Task: estimate the r2SCAN result for TiPd9Al2 [P4/mmm].
Answer: formation energy from the elements -0.64 eV/atom

Q: What does r2SCAN+D3(BJ) give for trigonal H8TiAs2F6 [P-3m1] (remark: doubtful)?
A: The hole eff. mass (directional harmonic avg.) is 1.782 m_e.

Q: What does r2SCAN give for Ba2PdAuP2 [P-6m2]?
A: The incompressibility is 69 GPa.

Q: What does r2SCAN give for the (11-21) surface of LiEu4(CN2)3I3 [P63/mmc] (ending in N over Eu2I, from the bulk band edges)?
A: The surface ionization potential (IP) is 2.33 eV.

Task: estimate the HSE06+SOC result for n-type conduction in monoclinic BiSrF5 [C2/c].
Answer: Seebeck coefficient at 600 K and a carrier concentration of 1e+18 cm⁻³ -759 uV/K, Seebeck coefficient at 600 K and a carrier concentration of 1e+19 cm⁻³ -561 uV/K, Seebeck coefficient at 600 K and a carrier concentration of 1e+20 cm⁻³ -362 uV/K and Seebeck coefficient at 600 K and a carrier concentration of 1e+21 cm⁻³ -166 uV/K

Q: What does r2SCAN+rVV10 give for orthorhombic LaSiBi [Cmcm]?
A: The density of electronic states at εF is 0.37 per eV per atom.

Task: estimate the r2SCAN shifted to the HSE06 gap result for monoclinic PbLi2NaF8 [P2/m].
Answer: direct absorption onset at α = 1 μm⁻¹ 3.63 eV, calculated absorption edge offset above Eg 0.01 eV and direct absorption coefficient at 589 nm 0.00 per μm

Q: What does r2SCAN give for La2RhIr4B4 [Fmmm]?
A: The zz component of the B electric-field-gradient tensor in its principal axis system is 0.63 ×10²¹ V/m², the asymmetry parameter of the electric field gradient at B is 0.43, the abs(CQ) for B is 0.614 MHz and the highest B NQR frequency is 0.316 MHz.

Task: estimate the r2SCAN result for matlockite-type BaBrF [P4/nmm].
Answer: lattice thermal conductivity along the a axis at 300 K from the Boltzmann transport equation with r2SCAN 2.65 W/mK, phonon thermal conductivity along b at 300 K from r²SCAN Boltzmann transport calculations 2.65 W/mK, κL,c(300 K) from DFT (r2SCAN) + phonon BTE 1.73 W/mK, r2SCAN BTE mean free path Λ50 at 50% thermal conductivity accumulation at 300 K 11.2 nm, isotopically pure average lattice thermal conductivity at 300 K (r2SCAN, BTE) 2.36 W/mK and τ_4ph⁻¹/τ_tot⁻¹ for heat-carrying modes (r2SCAN-BTE, T = 300 K) 15.0 %

Task: estimate the r2SCAN result for the (10-10) face of trigonal AgPt2Mg6 [P-3m1] (d_slab = 8.0 Å).
Answer: surface energy 1.10 J m⁻²

Task: estimate the r2SCAN+U result for the (10-14) surface of InCrF6 [R-3] (ending in F over F and InCrF2).
Answer: local magnetic moment of the topmost Cr atoms 2.26 μB

Q: What does r2SCAN give for monoclinic MgCaLiSiN3 [C2/m]?
A: The number of 3p electrons per silicon atom in filled states is 1.1, the occupied Si 3p band centre relative to the VBM is -4.13 eV, the number of 2p electrons per nitrogen atom in filled states is 4.8 and the occupied N 2p band centre relative to the VBM is -2.45 eV.

Q: What does r2SCAN give for orthorhombic Bi3KO4Br2 [Amm2]?
A: The hull distance is 8 meV atom⁻¹, the cohesive energy per atom is 3.61 eV/atom, the theoretical density is 7.09 g/cm^3 and the ΔHf (incl. SOC) is -1.309 eV/atom.

Task: estimate the r2SCAN result for orthorhombic CrMo5 [Cmmm].
Answer: zz component of the Cr electric-field-gradient tensor in its principal axis system 1.40 ×10²¹ V/m², asymmetry parameter of the electric field gradient at Cr 0.40, abs(CQ) for Cr 5.08 MHz and highest Cr NQR frequency 2.61 MHz

Q: What does r2SCAN give for cubic RhOsSc2 [Fm-3m]?
A: The V/N is 16.4 Å³/atom.

Q: What does HSE06 give for cubic ordered Zr0.75Ti0.25O2 [Ia-3]?
A: The ε∞ is 5.18, the lowest zone-centre optical mode frequency is -71 1/cm and the highest optical phonon frequency for q → 0 including the nonanalytic term is 771 1/cm.

Q: What does r2SCAN and r2SCAN+rVV10 give for trigonal BiMg2CaP [P3m1] (remark: signs depend on the cell's orientation)?
A: The electro-optical coefficient r33 is 2.79 pm/V, the electro-optical coefficient r51 is 1.07 pm/V, the electro-optical coefficient r22 is -1.05 pm/V and the electro-optical coefficient r13 is 0.37 pm/V.

Q: What does r2SCAN give for a neutral vacancy on the gallium sublattice (site 1 of 3) in tetragonal Ga4Zn3PdBa2 [P-4m2] (30 atoms per supercell)?
A: The electronic DOS in a window of about ±0.4 eV centered on the Fermi energy is 0.452 states/eV per atom.

Task: estimate the r2SCAN with HSE06 band edges result for a niobium-on-indium antisite in monoclinic NbInO4 [C2/m].
Answer: double donor level (2+/+) above Ev 3.66 eV, donor level (+/0) above Ev 4.04 eV and acceptor level (0/−) above Ev 4.76 eV

Q: What does PBEsol give for ScPdZn [Cmcm]?
A: The electron-phonon interaction constant lambda is 0.337 and the electron mean free path λ (300 K) is 7.955 nm.

When unstrained CuAlO2 (R-3m) is measured, the electronic permittivity is 3.6 (single crystal, along c, refractive index from interference fringes).
Q: What does r2SCAN give for delafossite CuAlO2 [R-3m] (+0.8% uniaxial strain along [11-20])?
A: The lowest ω_opt(Γ) (< 0 if imaginary) is 157.9 1/cm, the orientationally averaged electronic relative permittivity εr,∞ is 5.232 and the orientationally averaged refractive index in the long-wavelength limit is 2.287.

Task: estimate the r2SCAN result for tetragonal Sn2Ni2Ba [P4/nmm].
Answer: interband imaginary permittivity ε″ at 0.5 eV 77, interband imaginary permittivity ε″ at 0.75 eV 46, interband imaginary permittivity ε″ at 1 eV 30, interband imaginary permittivity ε″ at 1.25 eV 22, interband imaginary permittivity ε″ at 1.5 eV 16 and interband imaginary permittivity ε″ at 2 eV 10

Experimentally, BeTe (zinc blende, F-43m) has a smallest direct gap of 4.1 eV (300 K, optical reflection).
Q: What does vdW-DF3-opt1 give for wurtzite BeTe [P63mc]?
A: The calculated minimum vertical band gap is 2.808 eV.

Q: What does LDA give for D023-Ga3Zr?
A: The total magnetic moment per atom is 0.00 μB per atom.

Task: estimate the r2SCAN+rVV10 result for rhombohedral LuRbSe2 [R-3m] (at a temperature of 300 K).
Answer: lattice thermal conductivity κL 3.4 W/mK, lattice thermal conductivity κl in the absence of isotopic disorder 3.5 W/mK, phonon thermal conductivity for a grain size of 100 nm 2.6 W/mK, phonon thermal diffusivity 2.5 mm²/s, CV 1.39 MJ/(m³ K) and heat-capacity-weighted relative anharmonic linewidth (% of phonon frequency) 1.2

Task: estimate the the study of adsorption in HSE06+D4 (starting from r2SCAN+rVV10's structures) result for the (11-20) surface of Ag3AsSe3 [R3c].
Answer: ΔE_O* (HSE06+D4) 1.97 eV, ΔE_S* (HSE06+D4) 0.38 eV and ΔE_O* − ΔE_S* at the HSE06-D4 level 1.588 eV

Task: estimate the r2SCAN result for monoclinic Au5Ca4Si2 [P2/m].
Answer: elastic stiffness C46 -3.7 GPa

Q: What does r2SCAN give for trigonal V5Ba5O14 [P-3m1]?
A: The V/N is 14.5 Å³/atom.

Q: What does revTPSS give for LiLu2AuO2Te2 [P-4m2]?
A: The electron effective mass is 0.76 m_e.

Q: What does r2SCAN give for tetragonal MoPa2O6 [I4/mmm]?
A: The hull distance is 169 meV atom⁻¹, the cohesive energy per atom is 7.11 eV/atom, the theoretical density is 9.90 g/cm^3 and the ΔHf (incl. SOC) is -3.192 eV/atom.

Q: What does r2SCAN give for tetragonal SnCdAg2S4 [I-42m]?
A: The lowest ω_opt(Γ) (< 0 if imaginary) is 35.62 1/cm.

Task: estimate the HSE06 result for MgSc2VO6 [P1].
Answer: magnitude of the largest V magnetic moment within atomic spheres 0.76 μB